DFT results

According to r2SCAN+rVV10, Rb3Dy3ZrS8 (R-3m) has a formation energy per atom of -2.11 eV atom⁻¹.
At the r²SCAN level, YPdPt2Ge2 (P-3m1) shows a hyperbolic window width of 0.00 eV and an average imaginary part of the interband relative permittivity (800–2500 nm) of 31.
At the r2SCAN+rVV10 level, C8H10CdClN5O2S2 (P2_1) shows an energy offset between the first and second valence bands of 0.00 eV.
According to r²SCAN, Sc2Zn5Al (Amm2) has a Vzz(Al) of 2.00 ×10²¹ V/m², a (Vxx − Vyy)/Vzz at the Al site of 0.45, a magnitude of the Al quadrupole coupling constant of 7.08 MHz and a highest ν_NQR(Al) of 2.05 MHz.
According to r²SCAN, KNpV2O8 (C2/m) has an effective density of states at the valence band edge at 300 K of 1.1e+21 per cm³, a VB1–VB2 splitting in the spin channel of the VBM of 0.39 eV and an energy distance to the opposite-spin VBM of 1.48 eV.
According to PBEsol, the (105) surface of YFe2Si2 (I4/mmm) (no spin) has a work function φ of 3.90 eV.
At the r²SCAN level, PrRuSn (Pnma) shows a resistivity–mean free path product along the worst axis of 44.2 ×10⁻¹⁶ Ω m².
According to r²SCAN, TmRu2Si2 (I4/mmm) has a R(450 nm) of 39 %, a R(550 nm) of 46 %, a R(633 nm) of 46 % and a R(650 nm) of 46 %.
At the r2SCAN+SOC level, chalcopyrite silver gallium sulfide shows a ratio of electrical conductivity to relaxation time at 900 K without doping of 0.00049 ×10¹⁸ per Ω m s.
According to r2SCAN+rVV10, RbKGeI4 (I4mm) has a mn* parallel to the (001) plane of 0.12 m_e and an electron effective mass along [001] of 13 m_e.
According to r²SCAN, the (101) surface of YSc (Pmma) (ending in Sc over Y) has a work function φ of 3.28 eV.
At the GW (G0W0@HSE06) level, KLi2F3 (Immm) (under biaxial strain of +1.6% in the (010) plane) shows a calculated bandgap energy of 11.69 eV.
According to r²SCAN, Hf3Zr3Os2 (P4/mmm) has an epitaxial strain on diamond(001) (best symmetry-preserving lattice match) of 9.8 %, a smallest supercell area lattice-matched to diamond(001) within 2% of 51 Å², an ε_misfit for the best simple lattice match to diamond(001) without symmetry breaking of 9.8 % and a misfit strain for the best simple match to diamond(001) of 9.8 %.
According to phonons alone in r2SCAN, at 300 K, Zr3RuOs2 (P-3m1) has an electron MFP at 300 K from r²SCAN of 47.1 nm.
According to r²SCAN, Ho3PON4 (I4/mcm) has a 5d orbital population per Ho atom (occupied states) of 1.4, a holmium 5d band centre (filled states only, valence band top at zero) of -3.80 eV, a 3p orbital population per P atom (occupied states) of 1.1, a phosphorus 3p band centre (filled states only, valence band top at zero) of -5.76 eV, a 2p orbital population per O atom (occupied states) of 4.9 and an oxygen 2p band centre (filled states only, valence band top at zero) of -3.74 eV.
According to r2SCAN with hybrid band edges, the a-Hf0.7Al0.3O1.85/1L WSe2 interface (remark: a learned potential made the glass; this method failed its lab check) has a conduction band offset (CBO, Hf0.7Al0.3O1.85 relative to WSe2) of 1.638 eV and a valence band offset (VBO, hole barrier) of 2.976 eV.
According to HSE06, Na3Sc3RuO8 (R-3m) has a calculated smallest valence-to-conduction band separation at the same k-point of 2.12 eV.
At the Boltzmann equation in r2SCAN level, MgSnAsP (I212121) (temperature: 600) shows a Tr(κL)/3 at 600 K from DFT (r2SCAN) and the Boltzmann transport equation of 6.01 W/(m K), a κ_lat along the lowest-conductivity axis (T = 600 K, BTE, r²SCAN) of 5.79 W/(m K), a κL anisotropy (max/min) at 600 K from the r²SCAN phonon BTE of 1.07, an average frequency-normalised phonon linewidth at 600 K (Boltzmann transport, r2SCAN) of 1.93 % and a fractional contribution of intermode tunnelling to κph at T = 600 K from the phonon Boltzmann equation in r2SCAN of 2.08 %.
According to r²SCAN, ScMg2Pd9 (P4/mmm) has an average partial charge on scandium by Bader partitioning of 1.67 e, an average partial charge on magnesium by Bader partitioning of 1.62 e and an average partial charge on palladium by Bader partitioning of -0.54 e.
According to r2SCAN and PBEsol+U, Bi4MnS7 (C2/m) has a high-frequency dielectric constant ε∞ of 13.0, an ionic part of the relative permittivity of 90.4, a refractive index (RI) of 3.61, a birefringence of 0.645, an electronic zero-frequency reflectivity R(0) of 0.321 and an electronic polarizability αe of 57.0 Å³ per formula unit.
Experimentally, unstrained ZnSiO3 (C2/c) has a volume of 11.05 Å³/atom (diffraction). At the SOGGA level, ilmenite-type ZnSiO3 (R-3) (+3.6% uniaxial strain along [0001]) shows an atomic volume of 9.2 Å3/atom.
According to r2SCAN+rVV10, Ba2Cd2O2TeSe (P3m1) has an average vibrational frequency of the barium atoms of 94 cm⁻¹, an average vibrational frequency of the cadmium atoms of 108 cm⁻¹, an average vibrational frequency of the oxygen atoms of 322 cm⁻¹, an average vibrational frequency of the tellurium atoms of 104 cm⁻¹ and an average vibrational frequency of the selenium atoms of 130 cm⁻¹.
At the WC level, MgIr2Ga2 (P4/mbm) (at 6 GPa) shows an average DOS within approximately ±0.2 eV of the Fermi level of 0.243 states/eV per atom.
At the r²SCAN level, MgZnBe6O8 (I-4m2) shows a compression modulus of 197 GPa.